Computed values

## rhombohedral Sc2TaMoC4 [No. 166]
PBEsol with the coupling to phonons results
γ: 12.48 mJ/(mol K²)

## rhombohedral KO3Br [No. 160], (0001) plane strained biaxially by +3.6%
HSE06 hybrid DFT results
remark: doubtful: the step to a band edge, which was taken from another method's bands, may not hold here
theoretical band gap: 5.32 eV

## wurtzite AlN
DFT (PBEsol) results
remark: without LO-TO splitting
top zone-centre optical mode: 715 cm⁻¹
expt.: AlN (F-43m): highest zone-centre phonon 646 cm⁻¹ (film, infrared spectroscopic ellipsometry)

## trigonal Ca3SiBr [No. 156]
r2SCAN meta-GGA results
cell volume per atom: 31.9 Å3/atom

## BaTl2 [P63/mmc]
DFT (PBE) results
enthalpy of formation: -0.40 eV per atom

## monoclinic BiO(HCO2) [No. 11], element: O
r2SCAN, initial state alone results
mean initial-state EB(O 1s): 527.44 eV
site-to-site spread (max − min) of O 1s binding energies in the initial-state approximation: 0.48 eV

## tetragonal SnPbSe2 [No. 123]
PET-OMAD-S (machine-learned potential) results
elastic Debye temperature θD: 191.4 K

## monoclinic ordered Ge0.5Si0.5P [No. 8], two-dimensional (2D) nanosheet, 2-layer-thick film
PBE+D3(BJ) results
remark: doubtful
cleavage energy: 0.57 J m-2

## C in Al13Ga23N36
HSE06 level and multiphonon plus radiative capture, with detailed balance results
T_peak (DLTS): 576 K

## AlB2-type VB2 [No. 191], under 15 GPa pressure
DFT (PBE) results
elastic constant C13: 168.9 GPa
elastic constant C33: 566.2 GPa
elastic constant C44: 266.6 GPa
Poisson's ratio νH in the Hill approximation: 0.183
isotropic aggregate VP: 11.50 km/s
vt (polycrystal): 7.163 km/s

## tetragonal Ba5Te3F4 [No. 123]
HSE06 hybrid DFT results
theoretical Eg^dir: 2.41 eV

## monoclinic Pb2PtI6 [No. 12]
r2SCAN+rVV10 results
enthalpy of formation: -0.53 eV per atom

## tetragonal CaAlBS4 [No. 82]
r2SCAN meta-GGA results
enthalpy of formation: -1.30 eV per atom

## orthorhombic CoCuAl2 [No. 31]
DFT (PBEsol) results
electronic DOS in a window of about ±0.2 eV centered on the Fermi energy: 0.470 states/eV per atom

## Ba3P14 [C2]
HSE06 hybrid DFT results
theoretical band gap: 2.02 eV

## orthorhombic Co3SiP5 [No. 31]
DFT (PBEsol) results
theoretical band gap: 0.00 eV